Simulation summary

Task: estimate the HSE06 result for the (011) surface of SrTiO3 in Imma (ending in O (out of SrO2) over Ti, from the bulk band edges).
Answer: surface ionization energy 8.14 eV
Experimentally, SrTiO3 (cubic perovskite, Pm-3m) has a surface ionisation energy of 7.5 eV ((001) face, photoelectron spectroscopy).

Q: What does r²SCAN give for Fe6 Ge6 Mn1 in #191?
A: The net magnetic moment is 1.32 μB per atom.

Task: estimate the r2SCAN+U result for Ca2 F1 Mo1 O4 in #12.
Answer: shear modulus 65.3 GPa, Young's modulus 163 GPa, Poisson ratio 0.25, density 4.51 g/cm³, hydrostatic bulk modulus 102 GPa and universal anisotropy index 1.3

Task: estimate the r2SCAN+rVV10 result for Cmcm InVO4(010) on P63/mmc MoS2(0001).
Answer: work of separation 0.264 J/m², shortest distance across 3.01 Å and interface dipole 0.305 eV

Task: estimate the r²SCAN result for ScZrAu2Zn2 in P-3m1.
Answer: states at the Fermi level 0.54 per eV per atom

Q: What does vdW-DF3-opt2 give for Ce1 Rh3 in #221?
A: The volume is 16.4 Å³ per atom.
Experimentally, it has a volume of 16.28 Å³/atom (diffraction).

Q: What does r2SCAN+rVV10 give for S4 U1 Y1 in #12?
A: The hole mass (along a) is 28 m_e.

Task: estimate the r2SCAN+rVV10 result for tetragonal K2PtCl4(111) on a tetragonal MgSiAs2(110) substrate.
Answer: work of separation 0.25 J/m², shortest distance across 2.49 Å and interface dipole -1.00 eV

Q: What does HSE06 give for B19 WIr (-1.5% biaxial strain in the (100) plane)?
A: The density of states within about 0.2 eV of the Fermi level is 0.471 states/eV per atom, the mean Fermi velocity is 6.706 10⁵ m/s, the energy relative to the unstrained cell is 15.86 meV/atom and the mean in-plane stress, positive in tension is -12.09 GPa.

Q: What does r2SCAN+U give for Co3 Cu3 O12 Te2 in #199?
A: The magnetisation is 0.16 T.

Q: What does r2SCAN+rVV10 give for Cd2SeS in P-4m2?
A: The electrons per atom (filled shells, Cd 4d) is 10, the band centre from the valence band top (filled shells, Cd 4d) is -7.75 eV, the electrons per atom (filled shells, Se 4p) is 5.2, the band centre from the valence band top (filled shells, Se 4p) is -1.87 eV, the electrons per atom (filled shells, S 3p) is 5.2 and the band centre from the valence band top (filled shells, S 3p) is -2.22 eV.

Task: estimate the r²SCAN result for Au8 Sn3 Sr3 in #58.
Answer: width of hyperbolic range 0.00 eV and mean interband ε2 from 800 to 2500 nm 43

Q: What does r²SCAN give for B2 Pt6 Y1 in #191?
A: The plasma frequency is 5.50 eV, the rms Fermi velocity is 8.09 ×10⁵ m/s, the resistivity times mean free path is 13.8 ×10⁻¹⁶ Ω m², the lowest plasma frequency is 5.30 eV, the highest plasma frequency is 5.87 eV and the resistivity times mean free path along best axis is 11.4 ×10⁻¹⁶ Ω m².

Q: What does LDA give for Mn3 Sn1 in #221 (remark: not the ground state)?
A: The density of states within about 0.2 eV of the Fermi level is 1.181 states/eV per atom, the mean Fermi velocity is 1.962 10⁵ m/s, the spin polarisation near the Fermi level is 54.12 % and the largest spin moment on one atom is 1.634 μB.
Measurements on Mn3 Sn1 (phase not stated) find an ordered moment of 3 μB (for Mn, approximate, non-collinear 120 degree order).

Task: estimate the r²SCAN result for TiMn2C in P4/nmm.
Answer: plasma frequency 3.96 eV, rms Fermi velocity 4.27 ×10⁵ m/s, resistivity times mean free path 14.0 ×10⁻¹⁶ Ω m², lowest plasma frequency 0.92 eV, highest plasma frequency 4.81 eV and resistivity times mean free path along best axis 9.54 ×10⁻¹⁶ Ω m²

Q: What does r²SCAN give for PtZn3 in Pm-3m?
A: The density of states within about 0.4 eV of the Fermi level is 0.272 states/eV per atom.

Task: estimate the HSE06 + SOC result for the GaAs0.75Sb0.25/In0.875Al0.125As interface grown on InP(001).
Answer: electron barrier from the first layer into the second -0.259 eV, hole barrier from the first layer into the second 0.258 eV, calculated first layer's gap 0.600 eV and calculated second layer's gap 0.600 eV

Q: What does HSE06 give for Ba1 F5 Tl1 in #15?
A: The calculated least direct gap is 5.02 eV.

Q: What does HSE06 give for the (101) surface of Li2La2Ti3O10 in I4/mmm (ending in O over La, from the bulk band edges)?
A: The surface ionization energy is 5.76 eV.

Q: What does HSE06 give for the nitrogen-lithium pair (N(O)–Li(i)) in alpha-quartz SiO2?
A: The transition level above valence band (+1/0) is 2.32 eV and the transition level below conduction band (+1/0) is 5.46 eV.

Task: estimate the r²SCAN result for RbBeAsO4 in Pna21.
Answer: energy above hull 0.0 meV/atom, cohesive energy 4.78 eV/atom and density 3.84 g/cm³

Task: estimate the r²SCAN result for Ge1 Nb2 in #139.
Answer: plasma frequency 4.31 eV, rms Fermi velocity 5.00 ×10⁵ m/s, resistivity times mean free path 14.3 ×10⁻¹⁶ Ω m², lowest plasma frequency 3.42 eV, highest plasma frequency 4.68 eV and resistivity times mean free path along best axis 12.7 ×10⁻¹⁶ Ω m²

Task: estimate the r2SCAN+rVV10 result for the (100) facet of cubic Yb4As3 (outermost layer 2 Yb, subsurface 2 As).
Answer: work function 2.97 eV

Q: What does PBEsol give for Pt1 Sn1 in #194 (on the lattice of TiSn)?
A: The lowest optical phonon at the zone centre (negative if imaginary) is 49.15 cm⁻¹.